Calculated properties

When Cl1 I1 Mg1 (space group C2/m) is calculated with HSE06, the calculated minimum direct band gap is 4.81 eV, the bandgap calculated with spin–orbit coupling (SOC) is 4.60 eV and the calculated smallest same-k valence-to-conduction gap with SOC is 4.60 eV.

We ran r²SCAN + SOC on Rb3 S3 Zr1 (space group C2/m) and found that its spin splitting of the valence band is 0.00 meV, its coefficient α of the SOC-induced valence-band spin splitting is 0.00 eV Å, its energy separation of the spin-split conduction bands is 0.00 meV and its coefficient α of the linear-in-k spin splitting in the conduction band is 0.00 eV Å.

We ran r2SCAN on trithorium tetranitride (space group R-3m) and found that its energy above the hull (EAH) is 0.0 meV/atom, its crystal binding energy relative to isolated atoms is 7.12 eV atom⁻¹, its ρ_calc is 10.5 g/cm3 and its ΔH_f (incl. SOC) is -1.841 eV atom⁻¹. Measurements on Th3N4 (R-3m) find a density of 10.5 g/cm³ (α) and a formation enthalpy of -1290 kJ/mol, or -1.91 eV/atom (298 K, direct measurement of the heat of formation).

We ran r2SCAN on Ru1 Sn1 Zr1 (space group P-62m) and found that its DOS at E_F is 0.36 per eV per atom.

We ran r²SCAN+rVV10 on non-crystalline SiTe (remark: a learned potential made the glass; this method failed its lab check; its conductivities tend to be low) and found that its κ_AF(600 K) is 0.149 W/m-K.

When Ca4 S3 Se1 (space group P4/mmm) (at 0.5 GPa) is calculated with HSE06, the calculated band-gap energy is 3.2 eV.

We ran r²SCAN+U on NaMn(CO3)2 (space group P-1) and found that its ρ_calc is 3.15 g/cm3 and its signed distance to the hull of all other phases (positive above) is -42 meV/atom.

We ran r2SCAN on Ag5PdSe5 (space group C2/m) and found that its ħω_p (intraband, unscreened) is 4.02 eV, its lowest bare plasma energy over all polarisations is 2.92 eV, its ħω of the lowest plasmon is 15.54 eV, its localized surface plasmon resonance quality factor −ε_1/ε_2 at 633 nm is 0.05, its percentage of solar radiation absorbed by an opaque slab is 47 % and its light transmittance τ_v of a 10 nm layer is 42 %.

We ran PBEsol on Co2 Fe5 Ni1 (space group Cmm2) and found that its electronic density of states near the Fermi level (within about 0.2 eV) is 1.154 states/eV per atom, its spin polarisation of the electronic states near the Fermi level is -33.20 % and its maximum site-projected spin moment is 2.396 μB.

We ran r²SCAN+rVV10 on C2H8Cl2CuN4 (space group C2/c) and found that its m_h* (∥ b) is 22 mₑ.

When ThSe3 (space group P21/m) is calculated with r2SCAN, the r2SCAN band gap without spin-orbit coupling is 1.50 eV.

When BaSrIrO4 (space group Cmcm) is calculated with mBEEF (remark: doubtful: it includes the strain energy of another functional's geometry), the formation enthalpy is -2.1 eV atom⁻¹.

When Mg1 O8 Ru2 Sr1 (space group P-3m1) is calculated with r2SCAN, the avg. Bader charge (Sr) is 1.70 e, the avg. Bader charge (Mg) is 1.78 e, the avg. Bader charge (Ru) is 2.14 e and the avg. Bader charge (O) is -0.97 e.

We ran r2SCAN on Co1 Ni5 Rh4 (space group C2/m) and found that its mean atomic volume is 12 Å³ per atom.

When Fe1 Ga1 O4 Zn1 (space group Imma) is calculated with r²SCAN+U, the highest phonon frequency ω_max is 683 cm-1, the average phonon frequency is 360 cm-1, the Debye temperature from the mean lattice vibrational frequency is 691 K, the largest phonon band gap is 0 cm-1, the vibrational energy at 0 K is 67.0 meV/atom and the mass-specific isochoric heat capacity at 298 K is 0.524 J g⁻¹ K⁻¹.

We ran PBEsol on WC-type niobium(III) nitride and found that its phonon-limited resistivity along the most conductive direction at 300 K is 27.55 uOhm cm, its ratio of the largest to the smallest principal resistivity is 1.40, its phonon-limited electrical resistivity at 77 K from the Ziman formula is 2.02 uOhm cm, its phonon-limited (1/ρ)(dρ/dT) at T = 300 K is 0.511 % per K, its electron mean free time in the Drude model at 300 K is 56.9 fs and its ħω_p (PBEsol) is 1.68 eV. In the lab, NbN (Fm-3m) shows a plasma energy of 9.15 eV (film, Drude-Lorentz fit to a published dielectric function).

We ran r2SCAN on O12 Rb2 Te3 U1 (space group R-3m) and found that its net magnetic moment μ is 0.0 μB per atom.

We ran r2SCAN on Cu4Zn5Si (space group C2/m) and found that its closest Cu–Si contact distance is 2.39 angstrom and its closest Cu–Zn contact distance is 2.47 angstrom.

We ran r2SCAN on Cu1 Ge2 Mg2 Pd1 (space group Ibam) and found that its palladium 4d occupation number per atom is 9.4, its centre of gravity of the occupied Pd 4d states with respect to the Fermi energy is -3.70 eV, its copper 3d occupation number per atom is 9.7, its centre of gravity of the occupied Cu 3d states with respect to the Fermi energy is -3.44 eV, its germanium 4s occupation number per atom is 1.6 and its centre of gravity of the occupied Ge 4s states with respect to the Fermi energy is -8.72 eV.

When K4GeO3(NH2)2 (space group P21/c) is calculated with r2SCAN, the formation enthalpy is -1.1 eV atom⁻¹.

When Cd2 Cr3 O8 (space group P-1) is calculated with HSE06, the calculated minimum direct band gap is 2.03 eV.

We ran r2SCAN on Ir3 Ni4 Zn1 (space group C2/m) and found that its avg. Bader charge (Ni) is 0.17 e, its avg. Bader charge (Ir) is -0.41 e and its avg. Bader charge (Zn) is 0.57 e.

We ran r²SCAN+rVV10 on C5H5BO4 (space group P21/c) and found that its electron mass 11° off the a-axis is 6.5 mₑ, its electron effective mass along a direction 11° from the reciprocal axis c* is 10 mₑ and its b-axis electron effective mass is 25 mₑ.

We ran r2SCAN on Ca1 O12 Si3 V2 Y2 (space group I41/acd) and found that its mean atomic volume is 11 Å³ per atom.

We ran r²SCAN+rVV10 on Cd4SeS3 (space group Pmn21) (at 300 K) and found that its lattice contribution to the thermal conductivity parallel to a is 6.1 W/m-K, its lattice thermal conductivity along the b axis is 5.8 W/m-K and its lattice thermal conductivity κ_l in the c direction is 6.4 W/m-K.

We ran r²SCAN+U on Ba3MnTa2O9 (space group P-3m1) (at 300 K) and found that its lattice contribution to the thermal conductivity parallel to a is 4.6 W/m-K, its lattice thermal conductivity along the b axis is 4.6 W/m-K and its lattice thermal conductivity κ_l in the c direction is 3.7 W/m-K.

When Au2 Cu1 Pt3 (space group P-3m1) is calculated with r2SCAN, the reflectance (λ = 450 nm) is 60 %, the reflectance (λ = 550 nm) is 65 %, the reflectance (λ = 633 nm) is 68 % and the reflectance (λ = 650 nm) is 68 %.

We ran PBEsol on K2Li2ThS4 (space group C2/m) and found that its lowest q = 0 optical phonon frequency ν_opt (minus sign if imaginary) is 70.65 cm-1, its average ε_∞ is 4.482 and its directionally averaged long-wavelength refractive index is 2.117.

We ran HSE06 on a nearest-neighbor Al_Sc–Mg_Sc pair in cubic scandium sesquioxide (space group Ia-3) (remark: the host may rearrange around Al_Sc–Mg_Sc(+1); the host may rearrange around Al_Sc–Mg_Sc(+2)) and found that its (+/2+) thermodynamic transition level above the valence band edge is 0.38 eV and its (+/2+) thermodynamic transition level below the conduction band edge is 5.31 eV.

We ran PBEsol+D3(BJ) on As1 Ba1 Cd1 F1 (space group P4/nmm) (remark: doubtful: it includes the strain energy of another functional's geometry) and found that its formation enthalpy is -1.9 eV atom⁻¹.

We ran r2SCAN on Ca2IrAl3 (space group P63/mmc) and found that its CIE 1976 lightness is 76, its CIELAB a* is 3, its b* coordinate in CIELAB colour space is -3 and its chroma C* is 5.

When calcium thiosilicate (space group Fd-3m) is calculated with r2SCAN, the net magnetic moment μ is 0.0 μB per atom.